Computed values

[DFT-HSE06] C16H20N2O (C2): calculated band gap = 4.5 eV
[DFT-HSE06] Ba₂MnBr₆ (P2₁/c): calculated band gap = 4.7 eV
[GW (G₀W₀@r2SCAN)] chalcopyrite Ga₂AsP (I4̄2d): calculated band gap = 2.1 eV; vs expt.: Ga2AsP (alloy, F-43m): band gap 2.0 eV (300 K)
[r2SCAN0] B20 RuSi: calculated band gap = 1.5 eV; vs expt.: band gap 0.26 eV (electrical transport)
[DFT-HSE06] CdSiBr₆ (R3̄): calculated band gap = 2.2 eV
[r2SCAN+rVV10] CaScBi (I4/mmm): calculated band gap = 0.0 eV
[DFT-HSE06] Na₂InAcF₈ (P2/m): calculated band gap = 6.8 eV
[MS0] GeH₂Br₂ (C2/m), at the lattice parameters of GeH₂Cl₂: calculated band gap = 2.8 eV
[DFT-PBEsol] Y6AsPSb4 (Cmmm): calculated band gap = 0.0 eV
[DFT (LDA)] Rb₂NbSeCl₅ (I4mm): calculated band gap = 1.5 eV
[DFT-r2SCAN] Ru₂B₃ (P6₃/mmc): calculated band gap = 0.0 eV
[DFT-PBEsol] body-centered cubic V, under biaxial strain of +2% in the (111) plane: calculated band gap = 0.0 eV; vs expt.: unstrained V (Im-3m): band gap 0 eV (a metal, no gap)
[DFT-PBEsol] La₂GaTe (P4/mmm): calculated band gap = 0.0 eV
[DFT-HSE06] TiV2CN2 (P3m1): calculated band gap = 0.0 eV
[DFT-r2SCAN] CaAu3Sn2 (C2/m): calculated band gap = 0.0 eV
[DFT-HSE06] Be2Si2AsP3 (C2): calculated band gap = 1.7 eV
[LAK] LaGaAl (Amm2): calculated band gap = 0.0 eV
[DFT-HSE06] Rb₃MnSc₃S₈ (R3̄m): calculated band gap = 1.1 eV
[DFT-HSE06] Rb4NaTl3Br8 (R-3m): calculated band gap = 4.3 eV
[DFT-HSE06] K2MnCl2F4 (I4/mmm): calculated band gap = 3.2 eV
[DFT-r2SCAN] La4GaSn3 (Pmm2): calculated band gap = 0.0 eV
[DFT-r2SCAN] CaPdZnGe₂ (I4̄m2): calculated band gap = 0.0 eV
[PBEsol+DMFT] V₂GaN (R3̄m): calculated band gap = 0.0 eV
[DFT-HSE06] GdAt₂Cl (C2/m): calculated band gap = 3.2 eV
[DFT-HSE06] C₂H₆KNO₄S₂ (P2₁/c): calculated band gap = 7.2 eV
[DFT-HSE06] Sr₂LaPtO₆ (P2₁/c): calculated band gap = 1.0 eV
[r2SCAN-L] LuNi₄Au (F4̄3m), at the lattice parameters of HfNi₄Au: calculated band gap = 0.0 eV
[DFT-HSE06] BaSrCu₄Si₂ (P6̄m2): calculated band gap = 0.0 eV
[DFT-HSE06] Ga1.25Y0.75Se3 (Cc), random alloy (remark: The cell didn't keep the structure that is given, since its atoms moved up to 2.6 Å from their sites, so its values are those of a distorted form): calculated band gap = 1.9 eV
[rev-vdW-DF2] C4H8N3O4As (P1), at 0.5 GPa: calculated band gap = 3.4 eV
[DFT-HSE06] C₅H₇N₃O₃ (P2₁/c): calculated band gap = 4.6 eV
[HSE12] Y₆CoCu₅ (Immm), (001) slab, 14.4 Å slab: calculated band gap = 0.0 eV